Simulation summary

Within r2SCAN+rVV10, Na3Ba2US6 [C2/m] is found to have a density of states effective mass for electrons of 14 m₀, an effective density of states in the conduction band at 300 K of 1.3e+21 per cm³, an energy separation to the next conduction band of the same spin of 0.01 eV, a density of states effective mass of holes of 22 m₀, an effective density of states for holes at T = 300 K of 2.6e+21 per cm³ and an energy offset ΔE to the next same-spin valence band of 0.46 eV.
Within r2SCAN, Sc5MgIn2 [Amm2] is found to have a magnetic moment on the magnesium atom of 0.04 μ_B.
TiV5Sn2 [P-4m2] was studied in r2SCAN, where its Curie–Weiss temperature equals -1580 K.
Within r2SCAN+U, double perovskite Ca2FeOsO6 (at a temperature of 600 K) is found to have an a-axis phonon thermal conductivity κph of 2.9 W m⁻¹ K⁻¹, a phonon thermal conductivity along b of 2.8 W m⁻¹ K⁻¹ and a LTC along the c-axis of 3.1 W m⁻¹ K⁻¹.
Y2MgSe3 [I4/mmm] was studied in r2SCAN, where its worst-axis ρ0λ equals 361 ×10⁻¹⁶ Ω m².
Within r2SCAN+rVV10, Tl3Pb2CeTe6 [C2/m] is found to have a Tl-6s N(EF) per eV per Tl atom of 0.39, a Tl-6p N(EF) per eV per Tl atom of 0.040, a Pb-6s N(EF) per eV per Pb atom of 0.14, a Pb-6p N(EF) per eV per Pb atom of 0.066, a Ce-5d N(EF) per eV per Ce atom of 0.52 and a Ce-4f N(EF) per eV per Ce atom of 1.31.
Within HSE06, rock-salt CaTe [Fm-3m] is found to have a mean atomic volume of 32.5 A^3/atom. Experimentally, it has a volume of 31.93 Å³/atom (diffraction).
Mn2Ge [P63/mmc] (ferromagnetic (11-20) sheets with alternating magnetization) was studied in PBEsol+SOC, where its electronic density of states near the Fermi level (within about 0.4 eV) equals 0.980 states/eV per atom, its largest local magnetic moment (spin contribution) equals 2.378 μ_B, its largest orbital moment magnitude on any atom equals 0.018 μ_B and its E − EFM (FM-initialized reference) equals 8.57 meV per Mn atom.
Within r2SCAN, CaGa2 [P63/mmc] is found to have a mean atomic volume of 21.0 A^3/atom.
Within HSE06, boron on the silicon site next to aluminum on the silicon site (B(Si)–Al(Si)) in 3C-SiC [F-43m] (remark: Al_Si(0) may not be converged) is found to have a complex binding energy (energy released on pairing) for Fermi level at the valence band maximum of 0.40 eV and a complex binding energy (energy released on pairing) for neutral defects of 0.40 eV.
Ba3ReN4H [I4/mcm] was studied in Meep, on r2SCAN with the gap of HSE06, where its wire grid polarizer contrast ratio at 193 nm equals 38.1 dB and its wire-grid polarizer transmittance at 193 nm equals 26 %.
CsRbCaI4 [I4mm] was studied in rSCAN, where its computed lowest direct band-gap energy E_dir equals 4.262 eV.
SrMn2F6 [P-31m] was studied in r2SCAN+U and HSE06, where its optical permittivity ε_opt equals 2.10, its lattice contribution to the static dielectric constant equals 5.32, its refraction index equals 1.45, its optical birefringence equals 0.029, its optical reflectivity at photon energies below Eg equals 0.034 and its electronic polarizability equals 8.82 Å³ per formula unit.
NiSeO4 [Cmcm] was studied in r2SCAN+U, where its theoretical density equals 4.77 g cm⁻³ and its energy relative to competing phases equals -79 meV atom⁻¹. Measurements on it find a density of 4.808 g/cm³ (NiSO4 type, 298 K, X-ray density, X-ray powder diffraction).
WMoCo2P4 [P-6m2] was studied in r2SCAN, where its interband part of Im ε(ω) at a photon energy of 3 eV equals 17 and its interband part of Im ε(ω) at a photon energy of 5 eV equals 13.
Pt4Ge2Bi3 [C2/m] was studied in r2SCAN, where its hyperbolic spectral bandwidth Δ(ħω) equals 0.00 eV and its avg. Im ε_inter for λ from 800 to 2500 nm equals 47.
NiTe [R-3m] was studied in r2SCAN+rVV10, where its daylight transmission at 10 nm thickness equals 45 %, its hyperbolic spectral bandwidth Δ(ħω) equals 0.02 eV and its avg. Im ε_inter for λ from 800 to 2500 nm equals 31.
Cd2SeS [P3m1] was studied in r2SCAN+rVV10, where its 1D u_rms(Cd) at 298 K equals 0.144 angstrom, its 1D u_rms(Se) at 298 K equals 0.131 angstrom and its 1D u_rms(S) at 298 K equals 0.124 angstrom.
Sc2Mg5Zr [Amm2] was studied in r2SCAN, where its bulk modulus B equals 53 GPa.
cubic GeSe was studied in HSE06+SOC, where its Seebeck coefficient S of the undoped material at 300 K equals 146 μV/K, its Seebeck coefficient S of the undoped material at 600 K equals 87 μV/K and its Seebeck coefficient S of the undoped material at 900 K equals 59 μV/K.
Within optB88-vdW, rock salt CsH is found to have a second-order elastic constant C33 of 28.8 GPa, a second-order elastic constant C44 of 5.0 GPa and a second-order elastic constant C66 of 5.0 GPa.
CaMnN3 [Cmcm] was studied in r2SCAN, where its calcium electric field gradient (Vzz) equals 3.06 ×10²¹ V/m², its Ca quadrupolar asymmetry parameter ηQ equals 0.07, its size of the Ca NMR quadrupolar coupling CQ equals 3.02 MHz, its highest ν_NQR(Ca) equals 0.647 MHz, its manganese electric field gradient (Vzz) equals -1.12 ×10²¹ V/m² and its Mn quadrupolar asymmetry parameter ηQ equals 0.84.
the Au(001)–HfO2(100) (polar orthorhombic hafnia type) interface was studied in r2SCAN+rVV10, where its interfacial distance equals 2.12 angstrom.
PbZnSeTe [R3m] (fixed HgZnSeTe cell) was studied in r2SCAN (remark: without LO-TO splitting), where its highest-frequency Γ mode without LO–TO splitting equals 250 cm⁻¹.